Rb₃CuC₄ [R3̄m, no. 166] by r2SCAN, harmonic -> r2SCAN ratio of the top to the bottom of the first phonon gap (1 if gapless) 1.26, phonon zero-point energy computed with the r2SCAN functional 59.3 meV/atom, DFT (r2SCAN) vibrational entropy at T = 298 K 288.8 J/(mol K)
HfTcSb [Pnma], element: Sb by r2SCAN, harmonic -> r2SCAN ratio of the top to the bottom of the first phonon gap (1 if gapless) 1, phonon zero-point energy computed with the r2SCAN functional 28.3 meV/atom, DFT (r2SCAN) vibrational entropy at T = 298 K 108.6 J/(mol K), average vibrational frequency of Sb (r2SCAN) 167 cm-1, mean force constant of Sb (r2SCAN) 230 N/m, r2SCAN rms vibrational amplitude of Sb per Cartesian direction at 0 K 0.0326 angstrom
LiAuCl₂ [R3̄m, no. 166] by r2SCAN+rVV10, harmonic -> r2SCAN ratio of the top to the bottom of the first phonon gap (1 if gapless) 1.18, phonon zero-point energy computed with the r2SCAN functional 34.2 meV/atom, DFT (r2SCAN) vibrational entropy at T = 298 K 146.8 J/(mol K), harmonic heat capacity at 298 K by r2SCAN 91.6 J/(mol K)
LaRe₄Ge₂ [I4₁/amd, no. 141], element: Ge by r2SCAN, harmonic -> r2SCAN ratio of the top to the bottom of the first phonon gap (1 if gapless) 1, phonon zero-point energy computed with the r2SCAN functional 29.8 meV/atom, DFT (r2SCAN) vibrational entropy at T = 298 K 236.6 J/(mol K), average vibrational frequency of Ge (r2SCAN) 192 cm-1, mean force constant of Ge (r2SCAN) 166 N/m, r2SCAN rms vibrational amplitude of Ge per Cartesian direction at 0 K 0.0363 angstrom
BaCa₂As₂ [P3̄m1, no. 164] by r2SCAN+rVV10, harmonic -> r2SCAN ratio of the top to the bottom of the first phonon gap (1 if gapless) 1, phonon zero-point energy computed with the r2SCAN functional 25.4 meV/atom, DFT (r2SCAN) vibrational entropy at T = 298 K 192.5 J/(mol K)
ZrBeB [P6₃/mmc, no. 194] by r2SCAN, harmonic -> r2SCAN ratio of the top to the bottom of the first phonon gap (1 if gapless) 1.34, phonon zero-point energy computed with the r2SCAN functional 76.8 meV/atom, DFT (r2SCAN) vibrational entropy at T = 298 K 45.6 J/(mol K)
Li₂ZnGeO₄ [Pc, no. 7], element: Ge by r2SCAN+rVV10, harmonic -> r2SCAN ratio of the top to the bottom of the first phonon gap (1 if gapless) 1.04, phonon zero-point energy computed with the r2SCAN functional 75.4 meV/atom, DFT (r2SCAN) vibrational entropy at T = 298 K 131.2 J/(mol K), average vibrational frequency of Ge (r2SCAN) 296 cm-1, mean force constant of Ge (r2SCAN) 595 N/m, r2SCAN rms vibrational amplitude of Ge per Cartesian direction at 0 K 0.0361 angstrom
CaYAlO₄ [C2/m, no. 12] by r2SCAN, harmonic -> r2SCAN ratio of the top to the bottom of the first phonon gap (1 if gapless) 1, phonon zero-point energy computed with the r2SCAN functional 68.6 meV/atom, DFT (r2SCAN) vibrational entropy at T = 298 K 127.4 J/(mol K)
YB₆ [Pm3̄m, no. 221] by r2SCAN, harmonic -> r2SCAN ratio of the top to the bottom of the first phonon gap (1 if gapless) 1.52, phonon zero-point energy computed with the r2SCAN functional 113.0 meV/atom, DFT (r2SCAN) vibrational entropy at T = 298 K 99.4 J/(mol K) [observed: Y0.142857B0.857143 (alloy, Pm-3m): standard entropy = 13.5 J/(mol K) (300 K, relaxation and adiabatic calorimetry)]
Li2ZnO2 [P-3m1] by r2SCAN, harmonic -> r2SCAN ratio of the top to the bottom of the first phonon gap (1 if gapless) 1, phonon zero-point energy computed with the r2SCAN functional 71.3 meV/atom, DFT (r2SCAN) vibrational entropy at T = 298 K 83.5 J/(mol K)
WC-type ZrTe, element: Te by r2SCAN+rVV10, harmonic -> r2SCAN ratio of the top to the bottom of the first phonon gap (1 if gapless) 1, phonon zero-point energy computed with the r2SCAN functional 28.8 meV/atom, DFT (r2SCAN) vibrational entropy at T = 298 K 68.4 J/(mol K), average vibrational frequency of Te (r2SCAN) 141 cm-1, mean force constant of Te (r2SCAN) 165 N/m, r2SCAN rms vibrational amplitude of Te per Cartesian direction at 0 K 0.0326 angstrom
rock-salt ScSe [Fm-3m], at: L by r2SCAN+rVV10, harmonic -> r2SCAN ratio of the top to the bottom of the first phonon gap (1 if gapless) 1, phonon zero-point energy computed with the r2SCAN functional 29.4 meV/atom, DFT (r2SCAN) vibrational entropy at T = 298 K 69.4 J/(mol K), ω_min(L) from r2SCAN (negative if imaginary) 55 cm-1